Ca2 Nb1 Ru6 Ta3 [I4mm]; r2SCAN meta-GGA; energy of formation: -0.32 eV per atom
Ga2 Mo1 O10 Se2 [Pnma]; r2SCAN + spin-orbit coupling; valence spin splitting: 0.00 meV; valence spin splitting coefficient α: 0.00 eV Å; conduction spin splitting: 0.00 meV; conduction spin splitting coefficient α: 0.00 eV Å
Nb4C3As [P63/mmc]; r2SCAN meta-GGA; electrons per atom (filled shells, Nb 4d): 4.0; electrons per atom (filled shells, C 2p): 3.2; band centre from the Fermi level (filled shells, C 2p): -4.57 eV; electrons per atom (filled shells, As 4s): 1.5; band centre from the Fermi level (filled shells, As 4s): -12.01 eV; electrons per atom (filled shells, As 4p): 3.5
NbGe2 [P6222]; revTPSS; net moment: 0.00 μB per atom
In1 O3 V1 [Pnma], start: r²SCAN; G₀W₀@r2SCAN; splitting of the conduction edge between the spins by G0W0 from r2SCAN: 0.00 eV; splitting of the valence edge between the spins by G0W0 from r2SCAN: 0.00 eV
1L-ZrS₃ contacted by TaN (110); r2SCAN+rVV10 (remark: the sheet didn't stay whole); unrelaxed work of separation: 7.01 J/m²; spacing: 2.45 Å; work function of the contact: 4.34 eV; change of vacuum level on adding the sheet: 0.196 eV
Cr2 Mn3 Nb1 O24 P6 [P1]; r2SCAN+U; field gradient Vzz (Nb): 1.08 ×10²¹ V/m²; field gradient's asymmetry (Nb): 0.68; quadrupole coupling size (Nb): 8.39 MHz; highest NQR line (Nb): 1.34 MHz
B4 Mg1 W1 [Immm]; r2SCAN meta-GGA; energy of formation: -0.29 eV per atom
C1 O1 S1 [R3m], at 1 GPa; rVV10; volume: 18.5 Å³ per atom
CmCd₃P₃ [P6₃/mmc]; r2SCAN meta-GGA; net moment: 0.00 μB per formula unit
Al1 Ga12 Zn7 [R3̄]; r2SCAN meta-GGA; colour CIELAB (L*): 94; colour CIELAB (a*): 0.00; colour CIELAB (b*): -1; colour CIELAB (C*): 1
In2 S3 [R3̄c]; r2SCAN meta-GGA; volume: 22.3 Å³ per atom [experiment: volume = 21.83 Å³/atom (diffraction)]
NaSn2As2 [R-3m]; r2SCAN+rVV10; states at Fermi level with spin-orbit coupling: 0.31 per eV per atom
beta-BiI, selenium atom occupying an iodine lattice site (Se(I)) (site 2 of 2), 1 in 12; rev-vdW-DF2 (remark: doubtful); substitution energy: 0.95 eV
Co1 Rh2 Sn1 [I4/mmm], (101) slab, outermost layer half a layer of Co, subsurface Rh; r2SCAN meta-GGA; moment within spheres of topmost atoms (Co): 2.19 μB; moment within spheres of topmost atoms (Rh): 0.26 μB
Co1 N1 Ni2 Pd1 [P4/mmm]; r2SCAN meta-GGA; lattice constant a: 3.797 Å; lattice constant c: 3.741 Å; density: 9.136 g/cm³; mean distance to the nearest neighbour: 2.041 Å
Cl2 Ga4 Mg2 O2 S5 [P3m1]; r2SCAN+rVV10; net moment: 0.00 μB per atom
Cr3 Mg2 S8 V1 [R3̄m]; r2SCAN meta-GGA; rms displacement at 298 K (Mg, c): 0.095 Å; rms displacement at 298 K (Mg, perpendicular to c): 0.094 Å; rms displacement at 298 K (Cr, c): 0.083 Å; rms displacement at 298 K (Cr, perpendicular to c): 0.081 Å; rms displacement at 298 K (V, c): 0.079 Å; rms displacement at 298 K (V, perpendicular to c): 0.091 Å
Cl8 Mg1 Pb2 Sr1 [P2/m]; r2SCAN+rVV10 shifted to the HSE06 gap; refractive index at long wavelengths: 1.87; electronic permittivity: 3.49; refractive index at 589 nm: 1.92; birefringence at long wavelengths: 0.034; birefringence at 589 nm: 0.037; Abbe number: 26
Ge2 Pt1 Zr6 [P31m], neutral platinum antisite on the germanium site (Pt(Ge)), 27-atom cell, from the pure elements; DFT (PBEsol); defect formation energy: 0.70 eV
2H-WSe₂, titanium atom occupying a tungsten lattice site (Ti(W)); HSE06 hybrid DFT (remark: shallow levels aren't counted); highest stable charge: 0 e; lowest stable charge: -2 e
Ti2MnPd9 [P4/mmm], Re substituting for Mn, 1 in 4; r2SCAN meta-GGA; lattice constant a: 3.896 Å; lattice constant c: 11.69 Å; mean distance from the doped site to its 12 nearest neighbours: 2.733 Å; change in volume per atom: -0.170 %
2L-ZrNbS₄; r2SCAN+rVV10 (remark: this method failed a lab check: work of separation); work of separation: 0.322 J/m²
calcium-ferrite-type CaGa2O4 [Pnma]; r2SCAN meta-GGA; electron density of states mass: 0.32 m_e; effective density of conduction states at 300 K: 4.6e+18 per cm³; distance to the next conduction band: 1.20 eV; hole mass: 4.5 m_e; hole density of states mass: 11 m_e; effective density of valence states at 300 K: 9.1e+20 per cm³
Al16 Rh7 Ti6 [Fm3̄m]; PBEsol+DMFT at 600 K with a fixed double counting; magnetic ions' share of the states at the poorer edge of the gap by DMFT, taken as 0 if there is no gap or a wide band sets it: 0.00 %
Cr2 Se6 Tl3 V1 [C2/m]; r2SCAN meta-GGA; states at Fermi level with spin-orbit coupling: 0.26 per eV per atom
L12 YIn₃; r2SCAN meta-GGA; interband ε2 (3 eV): 9.7; interband ε2 (5 eV): 7.3
In₂Se₃ (101̄0)/ZnGeAs₂ (110) interface; r2SCAN+rVV10 with HSE06 band edges; valence offset (film less substrate): -1.07 eV; conduction offset (film less substrate): -0.22 eV
Al1 Ba2 Pt2 [C2/c]; r2SCAN meta-GGA; resistivity times mean free path along worst axis: 64.8 ×10⁻¹⁶ Ω m²
Pd1 Sb1 Sr1 [P6̄m2], +3% uniaxial strain along [1-100]; HSE06 hybrid DFT; volume: 27.6 Å³ per atom
Y2B3C [Imm2]; DFT (PBEsol); energy of formation: -0.55 eV per atom
Cu1 Sc1 Te2 [P3m1]; r2SCAN meta-GGA; energy of formation: -0.90 eV per atom